Simulation summary

Crystal  Symmetry  System  experimental value  Theory  Average volume per atom [A^3/atom]
TlMnAuO5  Pbam  -  -  r2SCAN+U  12.2
Ba2ZnGe  Fm-3m  -  -  SevenNet-0 (machine-learned potential)  33.8
Sr(N3)2  Fddd, no. 70  -  -  HSE06  15.2
Fr4As2O5  Cm, no. 8  -  -  r2SCAN+rVV10  25.9
BaTe4O9  C2/c, no. 15  -  volume = 16.88 Å³/atom (293 K, diffraction)  RPBE  19.8
Na2AuBi  Cmcm, no. 63  -  -  HSE06  27.1
BiMnCrO5  Pbam  -  -  r2SCAN+U  11.6
NaAlSi  P4/nmm, no. 129  (001)-plane biaxial strain: -1%  unstrained NaAlSi (P4/nmm): volume = 21.03 Å³/atom (diffraction)  PET-OMat-S (machine-learned potential)  20.7
Ba2CaSnTe4  P2/m, no. 10  -  -  r2SCAN+rVV10  37.5
TiSnPtSe6  R3  -  -  r2SCAN+D3(BJ)  23.7
CrTiSi3C5  P3m1, no. 156  -  -  HSE06  11.1
MgCrTeO6  P-31c, no. 163  -  -  r2SCAN  10.2
SiH2  P21/m, no. 11  -  -  r2SCAN+rVV10  13.3
C4H6N4O4  P-1, no. 2  -  volume = 8.92 Å³/atom (120 K, diffraction)  r2SCAN+rVV10  9.3
Ac3Cu2RuO9  C2/m, no. 12  -  -  r2SCAN  12.7
grossular (Ca3Al2Si3O12)  -  -  volume = 10.40 Å³/atom (diffraction)  r2SCAN0  10.2
hexagonal Be3N2  -  (0001)-plane biaxial strain: -1.5%  unstrained Be3N2 (Ia-3): volume = 6.75 Å³/atom (diffraction)  optB88-vdW  6.7
HoCoGe  Pnma, no. 62  -  -  r2SCAN  17.3
Zn2SiO5  Imm2, no. 44  -  -  r2SCAN  13.6
HfZr3Se6Te2  P3m1, no. 156  (0001)-plane biaxial strain: +1.5%  -  rVV10  27.9
La2ZrN2Se2  I4/mmm, no. 139  -  -  r2SCAN  20.4
Ag3GeF7  R3m, no. 160  uniaxial strain ∥ [11-20]: -1.5%  -  SevenNet-l3i5 (machine-learned potential)  13.8
La3CoGaS7  P63  -  volume = 22.42 Å³/atom (173 K, diffraction)  r2SCAN  22.8
Sr2ZrTiO6  C2/m, no. 12  (001)-plane biaxial strain: -1.6%  -  rigid-ion Morse (force field)  12.8
Nb4Pt  Fmmm  -  -  PET-MAD-S 1.6 (machine-learned potential)  17.5
PtAu3  R-3m, no. 166  -  -  r2SCAN  16.9
Ta2NbTe6  C2/m  no spin  -  r2SCAN+rVV10  26.9
Li3Ti4O8  Cm, no. 8  -  -  r2SCAN  9.2
La6GeTe3S2  C2/m, no. 12  uniaxial strain ∥ [010]: +1.2%  -  PET-OMat-S (machine-learned potential)  30.7
Ta2W3  R-3m  -  -  PET-OMAD-S (machine-learned potential)  16.4
Sc3SeS2  Immm, no. 71  -  -  HSE06  18.3
BaSrBi6  Cm  -  -  r2SCAN+rVV10  36.0